Calculated properties

formula & space group & case & theory & result & observed \\
\hline
fcc palladium & - & - & GFN1-xTB (tight binding) & Hill-averaged shear modulus G$_{H}$ 12.95 GPa; Young's modulus (Voigt–Reuss–Hill average) 37.76 GPa; elastic tensor component C$_{11}$ 154.9 GPa; elastic tensor component C$_{12}$ 147.1 GPa; elastic tensor component C$_{44}$ 27.09 GPa; ν$_{VRH}$ 0.458 & shear modulus 50 GPa (fcc, 298 K, annealed), Young's modulus 112 GPa (fcc, 298 K), C11 227 GPa (cubic, single crystal, 298 K, adiabatic), C12 176.04 GPa (single crystal, 300 K), C44 71.7 GPa (single crystal, 300 K, adiabatic), Poisson's ratio 0.39 (polycrystal, 295 K) \\
monoclinic Yb$_{2}$NiAg$_{2}$Zn$_{4}$ intermetallic & Cm & - & r2SCAN & cell volume per atom 17.2 A^3/atom & - \\
rhombohedral lithium silver chloride (LiAgCl$_{2}$) & R$\bar{3}$m & - & HSE06@PBE & calculated lowest direct band-gap energy E$_{dir}$ 4.630 eV & - \\
tetragonal CaSe·2H$_{2}$O & P4mm & compare: mixture & RPBE against the same mixture & RPBE formation energy with respect to the mixture of competing phases 82 meV/atom & - \\
monoclinic SiGe$_{3}$C$_{2}$O$_{4}$ & C2 & - & PBE+D3(BJ) & avg. distance from Ge to its 4 NNs 1.881 angstrom; avg. distance from Si to its 4 NNs 1.766 angstrom & - \\
monoclinic Fe$_{3}$CoPt$_{5}$Ni$_{3}$ intermetallic & P2/m & - & r2SCAN+rVV10 & density of states N(E) averaged over approximately E$_{F}$ ± 0.4 eV 0.534 states/eV per atom; spin polarization ratio near the Fermi energy -44.50 %; maximum local spin moment 3.466 μ_B & - \\
monoclinic Te$_{6}$ICl$_{2}$ & Cm & - & r2SCAN+rVV10 & calculated lowest direct bandgap 0.78 eV & - \\
tetragonal FePd$_{2}$Au intermetallic & P4/mmm & - & r2SCAN & density 12.88 g/cc; cohesive energy 4.21 eV per atom; DOS at the Fermi level 0.35 per eV per atom & - \\